| compound | space group | case | lab value | functional | remark | result |
|---|---|---|---|---|---|---|
| C$_{6}$H$_{17}$SbN$_{2}$O$_{5}$ | P$\bar{1}$, No. 2 | in the unit cell of C$_{6}$H$_{17}$AsN$_{2}$O$_{5}$ | - | rVV10 | doubtful | hole conductivity effective mass (directional harmonic mean) 8.287 m₀ |
| titanite-type CaSi$_{2}$O$_{5}$ | - | - | CaSi2O5 (P-1): formation enthalpy -2483 kJ/mol (by high-temperature oxide melt calorimetry) | revPBE+D3 | - | ΔH$_{f}$ -2.88 eV/atom |
| Ir5Rh3 | P4/mmm | - | - | DFT (PBEsol) | - | DOS within ~0.2 eV of E$_{F}$ 0.991 states/eV per atom; Hill shear modulus 217.3 GPa; E$_{VRH}$ 540.8 GPa; elastic stiffness constant C$_{11}$ 669.4 GPa; elastic stiffness constant C$_{12}$ 155.7 GPa; elastic stiffness constant C$_{13}$ 236.7 GPa |
| FeGe(BO3)2 | P-1 | - | - | r2SCAN+U | - | stiffness matrix element C$_{45}$ 13.5 GPa; stiffness matrix element C$_{46}$ -11.2 GPa; stiffness matrix element C$_{56}$ -2.0 GPa |
| olivine-type NaTbGeO$_{4}$ | - | - | - | r2SCAN meta-GGA | - | rigidity modulus 47.3 GPa; Young's modulus E 122 GPa; Poisson ratio (ν) 0.29; crystallographic density D$_{x}$ 5.41 g/cm³; bulk modulus of elasticity 95.9 GPa; A^U 0.02 |
| Ru$_{2}$HfSi | Fm$\bar{3}$m, No. 225 | - | - | r2SCAN meta-GGA | - | bulk elastic modulus 247 GPa |
| Ca$_{2}$CuAu$_{4}$Ge$_{3}$ | P$\bar{4}$m2, No. 115 | - | - | r2SCAN meta-GGA | - | magnitude of the Cu quadrupole coupling constant 14.1 MHz; maximum copper nuclear quadrupole resonance (NQR) frequency 7.06 MHz |
| Ca(NH$_{3}$)$_{2}$Cl$_{2}$ | Imma, No. 74 | - | - | r2SCAN+rVV10 | - | ⟨V$_{Bader}$⟩(Ca) 12.9 Å3; ⟨V$_{Bader}$⟩(N) 18.4 Å3; ⟨V$_{Bader}$⟩(H) 4.0 Å3; ⟨V$_{Bader}$⟩(Cl) 34.4 Å3 |
| BaNiO2 | Cmcm | - | - | r2SCAN+U | - | slope of E$_{g}$ versus pressure -46.3 meV/GPa; computed change in band gap per unit volumetric strain 3.89 eV; computed hydrostatic deformation potential of the lowest direct gap (dE/d ln V) 3.89 eV; bulk modulus of elasticity 84.0 GPa |
| strontium stannate (SrSnO$_{3}$) | C2/m, No. 12 | - | SrSnO3 (perovskite, Pnma): density 6.434 g/cm³ (from unit-cell volume) | r2SCAN meta-GGA | - | rigidity modulus 38.6 GPa; Young's modulus E 104 GPa; Poisson ratio (ν) 0.35; crystallographic density D$_{x}$ 5.67 g/cm³; bulk modulus of elasticity 111 GPa; A^U 3.5 |
| C13H15NO6 | P-1 | - | - | r2SCAN+rVV10 | - | ⟨V$_{Bader}$⟩(C) 9.3 Å3; ⟨V$_{Bader}$⟩(H) 5.0 Å3; ⟨V$_{Bader}$⟩(O) 17.1 Å3; ⟨V$_{Bader}$⟩(N) 12.5 Å3 |
| CaSb$_{2}$O$_{4}$ | P4$_{2}$/mbc, No. 135 | Sb-121 Moessbauer spectrometry | - | r2SCAN meta-GGA | - | chemical isomer shift of antimony with respect to InSb -2.61 mm/s; Sb quadrupole interaction eQV_zz 17.07 mm/s; EFG tensor eigenvalue V$_{zz}$ for Sb -38.9 ×10²¹ V/m²; Sb quadrupolar asymmetry parameter η$_{Q}$ 0.10 |
| K$_{5}$InO$_{4}$ | Pmmn, No. 59 | - | - | r2SCAN shifted to the HSE06 gap | - | long-wavelength refractive index 1.68; high-frequency dielectric constant 2.82; refractive index at 589 nm 1.73; Δn(λ → ∞) 0.031; Δn at 589 nm 0.035; Abbe number 17 |
| KNaAu2S2 | Amm2 | - | - | MACE-MPA-0+D3(BJ) (machine-learned potential) | - | frequency of the lowest Γ-point optical mode (negative values denote imaginary frequencies) 27.62 cm^-1 |
| ZnBeSe$_{2}$ | Pna2$_{1}$, No. 33 | - | - | HSE06 hybrid DFT | - | computed energy gap 3.64 eV |
| C$_{18}$H$_{34}$Ge$_{4}$S$_{2}$ | P$\bar{1}$, No. 2 | - | - | r2SCAN+rVV10 | - | EFG tensor eigenvalue V$_{zz}$ for S 16.9 ×10²¹ V/m²; S quadrupolar asymmetry parameter η$_{Q}$ 0.54; magnitude of the S quadrupole coupling constant 28.3 MHz; maximum sulfur nuclear quadrupole resonance (NQR) frequency 14.8 MHz |
| NaCuNpSe3 | Cmcm | - | - | r2SCAN meta-GGA | - | ⟨V$_{Bader}$⟩(Na) 10.5 Å3; ⟨V$_{Bader}$⟩(Cu) 14.3 Å3; ⟨V$_{Bader}$⟩(Np) 19.9 Å3; ⟨V$_{Bader}$⟩(Se) 33.7 Å3 |
| V$_{4}$GaSiC$_{2}$ | P$\bar{6}$m2, No. 187 | - | - | r2SCAN meta-GGA | - | interband ε$_{2}$ at 0.5 eV 70; interband ε$_{2}$ at 0.75 eV 32; interband ε$_{2}$ at 1 eV 24; interband ε$_{2}$ at 1.25 eV 37; interband ε$_{2}$ at 1.5 eV 24; interband ε$_{2}$ at 2 eV 17 |
| octalithium plumbate (Li$_{8}$PbO$_{6}$) | R$\bar{3}$, No. 148 | Li$_{\mathrm{Pb}}$ defect | - | r2SCAN with HSE06 band edges | - | unpaired electron count at charge -2 1; unpaired electron count at charge -3 0.00 |
| NpNi$_{4}$Hg | F$\bar{4}$3m, No. 216 | - | - | r2SCAN meta-GGA | - | EFG tensor eigenvalue V$_{zz}$ for Ni -4.45 ×10²¹ V/m²; Ni quadrupolar asymmetry parameter η$_{Q}$ 0.00; magnitude of the Ni quadrupole coupling constant 17.4 MHz; maximum nickel nuclear quadrupole resonance (NQR) frequency 8.72 MHz |
| Sr2Pt3Al8 | P42/nmc | - | - | r2SCAN meta-GGA | - | DOS(E$_{F}$) 0.24 per eV per atom |
| CeTh2O6 | P-3m1 | - | - | r2SCAN meta-GGA | - | ΔH$_{f}$ -4.03 eV/atom |
| BaMg9Ag2 | I41/amd | - | - | r2SCAN meta-GGA | - | unscreened Drude plasma energy 3.24 eV; minimum unscreened plasma energy over polarizations 2.42 eV; lowest bulk plasmon energy 9.52 eV; −Re(ε)/Im(ε) at a wavelength of 633 nm 0.87; solar-weighted absorptance of an optically thick sample 25 %; T$_{vis}$ of a 10 nm film 24 % |
| C$_{14}$H$_{32}$B$_{2}$MnO$_{18}$ | P$\bar{1}$, No. 2 | - | - | r2SCAN+rVV10 | - | convex hull distance ΔE$_{hull}$ 99 meV per atom; crystal binding energy relative to isolated atoms 4.58 eV/atom; crystallographic density D$_{x}$ 1.63 g/cm³ |
| TiMoS$_{2}$Te$_{2}$ | P3m1, No. 156 | - | - | HSE06+D3(BJ) | - | computed E$_{g}$^dir 0.938 eV; Hill shear modulus 36.45 GPa; E$_{VRH}$ 90.60 GPa; elastic stiffness constant C$_{11}$ 166.4 GPa; elastic stiffness constant C$_{12}$ 46.99 GPa; elastic stiffness constant C$_{13}$ 18.37 GPa |
| TlTmTe$_{2}$ | R$\bar{3}$m, No. 166 | evaluated at temperature T = 300 K | - | r2SCAN+rVV10 | - | a-axis lattice thermal conductivity 1.4 W/(m·K); lattice thermal conductivity κ$_{l}$ in the b direction 1.4 W/(m·K); lattice thermal conductivity along the c axis 1.2 W/(m·K) |
| Ba$_{2}$PbF$_{6}$ | Immm, No. 71 | ε$_{biax}$ = +1.6% in the (010) plane | - | optB88-vdW | - | frequency of the lowest Γ-point optical mode (negative values denote imaginary frequencies) 51.97 cm^-1 |
| ordered Cu$_{5}$Sn$_{0.5}$Ge$_{0.5}$ | C2/m, No. 12 | under 6 GPa pressure | - | r2SCAN+D3(BJ)-ATM | - | DOS within ~0.4 eV of E$_{F}$ 0.267 states/eV per atom |
| Y6CN2S2 | C2/m | - | - | r2SCAN meta-GGA | metallic, and in good metals electrons carry most of the heat | bulk modulus divided by modulus of rigidity 1.48; longitudinal sound velocity 6.30 km/s; transverse speed of sound 3.75 km/s; average speed of sound 4.15 km/s; Debye temperature 463 K; minimum lattice thermal conductivity 1.1 W/(m·K) |
| YScHf$_{2}$P$_{4}$ | P2/m, No. 10 | - | - | r2SCAN meta-GGA | - | volume per atom 19.2 Å^3/atom |
| Ce(111) on top of diamond-type C(111) | - | - | Ce on C (graphite): work of adhesion 1.53 J/m² (1363 K, liquid metal, contact angle) | r2SCAN+rVV10 | this method failed its lab check | reversible work per unit area to separate the interface into two free surfaces 2.38 J/m²; work of adhesion (limited to the metal's work of cohesion) 2.38 J/m²; angle of contact 49 deg |
| Lu$_{3}$CuO$_{6}$ | P$\bar{1}$, No. 2 | element: Cu | - | PBEsol+U+V (U and V by linear response) | - | fundamental gap from Hubbard-corrected PBEsol (PBEsol+U+V) 0.59 eV |